1. L10 FePt (space group P4/mmm), +2% uniaxial strain along [100]: MEAM (force field) (remark: without LO-TO splitting) highest zone-center phonon 229 cm⁻¹
2. AlIn3P2Sb2 (space group Amm2, #38), uniaxially strained by +2% along [100]: r2SCAN volume 29.0 Å³ per atom
3. In0.625Al0.375As0.3125P0.6875/In0.6875Al0.25Ga0.0625As0.9375P0.0625 interface, strained to InP (001): HSE06+SOC electron barrier from the first layer into the second -0.426 eV, hole barrier from the first layer into the second -0.287 eV, calculated first layer's gap 1.685 eV, calculated second layer's gap 0.972 eV
4. HgCuRb2Cl5 (space group Cmc2_1, #36): r2SCAN+rVV10 mean Bader charge (Rb) 0.86 e, mean Bader charge (Cu) 0.64 e, mean Bader charge (Hg) 0.92 e, mean Bader charge (Cl) -0.66 e
5. Rh6YSb4 (space group P-6m2, #187): r2SCAN colour CIELAB (L*) 77, colour CIELAB (a*) -4, colour CIELAB (b*) 8, colour CIELAB (C*) 9
6. Al6WMo (space group C2/m, #12): vdW-DF-C09 magnetic moment 0.02 μB per atom
7. Pd6La2As3 (space group P-62m, #189): r2SCAN (remark: metallic, and in good metals electrons carry most of the heat) bulk over shear modulus 2.96, longitudinal sound speed 4.37 km/s, transverse sound speed 2.11 km/s, mean sound speed 2.37 km/s, Debye temperature 263 K, minimum lattice thermal conductivity 0.66 W/(m K)
8. K2SrCuCl5 (space group Cmc21): r2SCAN+rVV10 shifted to the HSE06 gap onset of direct absorption at 1 per μm 4.18 eV, calculated onset above band gap 0.13 eV, onset of direct absorption at 10 per μm 5.87 eV, direct absorption at 589 nm 0.00 per μm, efficiency of an ideal solar cell 0.5 μm thick by direct absorption 0.0 %
9. Sr5Ge2N6 (space group C2/c), at 300 K: r2SCAN cubic forces at classical thermal displacements percent of harmonic 16, four phonon percent of heat carrying phonons scattering 18, tunnelling percent of conductivity 39
10. In2Si2S3O3 (space group P1), -2% uniaxial strain along [001]: PBEsol lowest optical phonon at the zone centre (negative if imaginary) 57.89 cm⁻¹
11. CsNpF8 (space group P4/nmm): r2SCAN electron mass (along c) 43 m_e
12. triiron boride (space group Pnma, #62): HSE06 magnetic moment 1.90 μB per atom
13. Ga2In4Sr3As6 (space group C2/m, #12): r2SCAN magnetic moment 0.00 μB per atom
14. VHfGe(100) (space group P4/nmm, #129), 14.6 Å slab: r2SCAN+SOC density of states within about 0.2 eV of the Fermi level 0.612 states/eV per atom
15. Mo2InBi3O12(100) (space group C2/c, #15), top layer O, then O and Mo, from the bulk band edges: r2SCAN surface ionization energy 7.15 eV
16. tricalcium magnesium disilicate (space group C2/c, #15): r2SCAN electrons per atom (filled shells, Si 3p) 0.9, band centre from the valence band top (filled shells, Si 3p) -3.57 eV, electrons per atom (filled shells, O 2p) 5.3, band centre from the valence band top (filled shells, O 2p) -2.02 eV
17. cubic ScPdSb(110)/cubic SrTiO3(110) junction: r2SCAN+rVV10 work of separation 1.66 J/m², shortest distance across 1.98 Å, interface dipole 0.281 eV
18. HgSO4 (space group Pmn21): SCAN calculated least direct gap 2.34 eV
19. Ta6U2O19 (space group Cmcm, #63): r2SCAN+U electron effective mass 3.00 electron masses
20. SnCoSe3 (space group P2_1/m, #11): r2SCAN+rVV10 colour CIELAB (L*) 75, colour CIELAB (a*) -1, colour CIELAB (b*) 6, colour CIELAB (C*) 6
21. AlRh6Ti (space group P4/mmm, #123): r2SCAN width of hyperbolic range 0.00 eV, mean interband ε2 from 800 to 2500 nm 60
22. Bi2SnIn2 (space group C2/m, #12): r2SCAN+rVV10 formation energy 0.09 eV per atom
23. YZn3 (space group Cmcm): r2SCAN formation energy -0.41 eV per atom; vs experiment: YZn3 (Pnma): formation enthalpy -160 kJ/mol (extrapolated from higher temperatures, at 298 K, from the vapour pressure of zinc)
24. C34H20CaO8 (space group P-1, #2): r2SCAN+rVV10 density 1.22 g/cm³
25. HgTlRb2Cl5 (space group Cmcm, #63): r2SCAN+rVV10 energy above hull 38 meV/atom, cohesive energy 2.82 eV/atom, density 4.68 g/cm³, formation energy with spin-orbit coupling -1.541 eV/atom
26. Mo4Nb5 (space group I4/mmm, #139): r2SCAN resistivity times mean free path along worst axis 9.49 ×10⁻¹⁶ Ω m²
27. RuMoTaV (space group P4mm, #99): PBEsol volume 14.8 Å³ per atom
28. O3-type sodium chromium disulfide: r2SCAN+SOC magnetic anisotropy constant -0.090 MJ/m³, magnetic anisotropy energy -0.040 meV per magnetic atom, spin magnetisation 0.49 T
29. BaSrAg6In (space group P3m1): PBEsol volume 23.1 Å³ per atom
30. OsBrCl4 (space group P-1, #2): r2SCAN+rVV10 volume 25.1 Å³ per atom
31. C6H5ClIN (space group P2_12_12_1, #19): r2SCAN+rVV10 energy above hull 293 meV/atom, cohesive energy 4.71 eV/atom, density 2.33 g/cm³, formation energy with spin-orbit coupling -0.031 eV/atom
32. vanadium diarsenide (space group C2/m, #12): r2SCAN+SOC (remark: The undoped crystal's own electrons and holes change the coefficient by 10 μV/K or more up to 10²¹ per cm³ at 300 K, up to 10²¹ at 600 K and up to 10²¹ at 900 K, and the second set's often at heavier doping and lower temperature too. Those values, of which some even have their sign reversed, hang on the overlap, and on giving electrons and holes the same relaxation time. r2SCAN can close a real gap. HSE06 gives these bands no gap) undoped conductivity over relaxation time (best conducting, 300 K) 42 ×10¹⁸ per Ω m s, undoped conductivity over relaxation time (best conducting, 600 K) 50 ×10¹⁸ per Ω m s, undoped conductivity over relaxation time (best conducting, 900 K) 58 ×10¹⁸ per Ω m s, undoped conductivity over relaxation time (second, 300 K) 24 ×10¹⁸ per Ω m s, undoped conductivity over relaxation time (second, 600 K) 29 ×10¹⁸ per Ω m s, undoped conductivity over relaxation time (second, 900 K) 35 ×10¹⁸ per Ω m s